First-principles data

| formula | space group | case | theory | remark | result | measured |
|---|---|---|---|---|---|---|
| Sr2Ge3O8 | C2/m | Al on Ge's site, site 4h at 0 0.26 0.5 | r2SCAN with HSE06 band edges | - | E_ZPL (electron capture, initial charge 0) 3.09 eV; dFC (electron capture, initial charge state 0) 1.34 eV; avg. phonon energy (e⁻ capture at q = 0) 63 meV; lower-bound estimate of the Huang–Rhys parameter S for electron trapping in charge state 0 21.3; classical electron capture barrier for charge state 0 0.58 eV; emission maximum assuming radiative electron capture by a center of charge 0 1.76 eV | - |
| trigonal B₃N₂As | P3m1, No. 156 | - | GGA-PBEsol | - | softest optical mode frequency at q = 0 (negative if unstable) 176.4 cm⁻¹ | - |
| trigonal Y₃As₂P | P3̄m1, No. 164 | - | r²SCAN | - | density of states at the Fermi energy 0.077 per eV per atom | - |
| scheelite-type AgReO₄ | - | - | r²SCAN | without LO-TO splitting | highest phonon wavenumber at q = 0 (without LO–TO splitting) 958 cm⁻¹ | highest zone-centre phonon 943 cm⁻¹ (powder, Raman) |
| orthorhombic BiCrNbO₆ | Cmm2, No. 35 | - | r2SCAN+U | - | unsigned on-site spin magnetic moment (Cr, w/ SOC) 2.40 Bohr magnetons | - |
| CuInGa4Se8 | P-42m | - | r2SCAN+rVV10 | - | me* 0.13 m₀ | - |
| Mg6SnO8 | Fm-3m | (100) surface, ending in Mg2SnO4 over O, from the bulk band edges | r²SCAN | - | surface electron affinity χ 1.2 eV | - |
| Y2PtSe | P63/mmc | - | r²SCAN | - | net magnetization 0.0 Bohr magnetons per atom | - |
| monoclinic Y₂ScZr₃N₆ | C2/m, No. 12 | - | r²SCAN | - | 4d-projected local density of states at the Fermi level per eV per yttrium atom 0.27; 3d-projected local density of states at the Fermi level per eV per scandium atom 0.32; 4d-projected local density of states at the Fermi level per eV per zirconium atom 0.49; 2p-projected local density of states at the Fermi level per eV per nitrogen atom 0.086 | - |
| monoclinic Bi₃In₅S₁₂ | C2/m, No. 12 | S vacancy (V_S), 4i position, fractional coordinates 0.19, 0, 0.35 | r2SCAN with HSE06 band edges | further charges may be stable | (2+/0) level relative to the valence band maximum 1.59 eV; (2+/0) level's depth below the conduction band minimum 0.49 eV | - |
| hexagonal Mn₃Pb | P6₃/mmc, No. 194 | - | HSE | - | density of states N(E) averaged over approximately EF ± 0.2 eV 0.457 states/eV per atom; near-EF spin polarization -53.52 %; highest spin moment of any atom 4.382 Bohr magnetons | - |
| orthorhombic YCoGa₄ | Cmcm, No. 63 | - | r²SCAN | - | average volume per atom 17 Å^3/atom | - |
| tetragonal TiIrRhIn | I4̄m2, No. 119 | - | r²SCAN | - | lattice parameter along the a axis 4.217 Å; c 7.010 Å | - |
| Hf3Co6P5 | Pmmn | - | r²SCAN | - | plasma energy ħω_p 2.11 eV; RMS Fermi velocity 2.11 ×10⁵ m/s; ρ0 × λ 26.2 ×10⁻¹⁶ Ω m²; min. plasma freq. 1.57 eV; maximum plasma frequency 2.48 eV; ρλ along the most favorable axis 20.6 ×10⁻¹⁶ Ω m² | - |
| monoclinic Ca₂AcPaP₄ | P2/m, No. 10 | - | r2SCAN+rVV10 | - | VB1–VB2 splitting 0.29 eV | - |
| tetragonal Al₂CS | P4̄m2, No. 115 | - | r²SCAN | - | powder d_eff 6.36 pm/V; maximum SHG coefficient d for parallel pump and harmonic polarizations 8.69 pm/V; Miller δ 0.044 pm/V | - |
| orthorhombic Ba₂Cu₃P₄ | Ibam, No. 72 | - | HSE06 + SOC | - | intrinsic c-axis conductivity normalised by the relaxation time τ at 300 K 190 ×10¹⁸ per Ω m s; intrinsic c-axis conductivity normalised by the relaxation time τ at 600 K 190 ×10¹⁸ per Ω m s; intrinsic c-axis conductivity normalised by the relaxation time τ at 900 K 180 ×10¹⁸ per Ω m s | - |
| triclinic Lu₂BiSc(BO₃)₄ | P1, No. 1 | - | HSE | - | calculated lowest direct bandgap 5.48 eV; calculated band gap with SOC 4.54 eV | - |
| tetragonal CoPdP | P4/nmm, No. 129 | (102) facet, ISPIN = 1 | r²SCAN | - | work function φ 4.9 eV | - |
| monoclinic Zr₂Sn₃S₃Se₇ | Cm, No. 8 | sheet, 1-layer slab | rVV10 | - | E_form -0.6 eV per atom | - |
| Ti(0001) [P6₃/mmc]/MgGeN₂(100) [Pna2₁] | - | - | r2SCAN+rVV10 | this method failed a lab check: work of separation | work of separation per unit area 3.34 J/m2 | - |
| SrAuBi3 | Pmn21 | - | r2SCAN+rVV10 | - | plasma energy ħω_p 3.35 eV; RMS Fermi velocity 6.31 ×10⁵ m/s; ρ0 × λ 31.7 ×10⁻¹⁶ Ω m²; min. plasma freq. 2.91 eV; maximum plasma frequency 3.60 eV; ρλ along the most favorable axis 29.4 ×10⁻¹⁶ Ω m² | - |
| Suzuki phase Li₆MgBr₈ | - | electrons | r2SCAN + SOC | - | Seebeck coefficient α for a doping density of 1e+18/cm³ at 600 K -448 μV/K; Seebeck coefficient α for a doping density of 1e+19/cm³ at 600 K -255 μV/K; Seebeck coefficient α for a doping density of 1e+20/cm³ at 600 K -94 μV/K | - |
| RbSb | P21/c | - | r2SCAN+rVV10 | - | effective mass of electrons along the crystallographic b axis 0.31 m₀; effective mass of electrons along the ab-plane normal 0.74 m₀; electron m* (∥ a) 0.78 m₀ | - |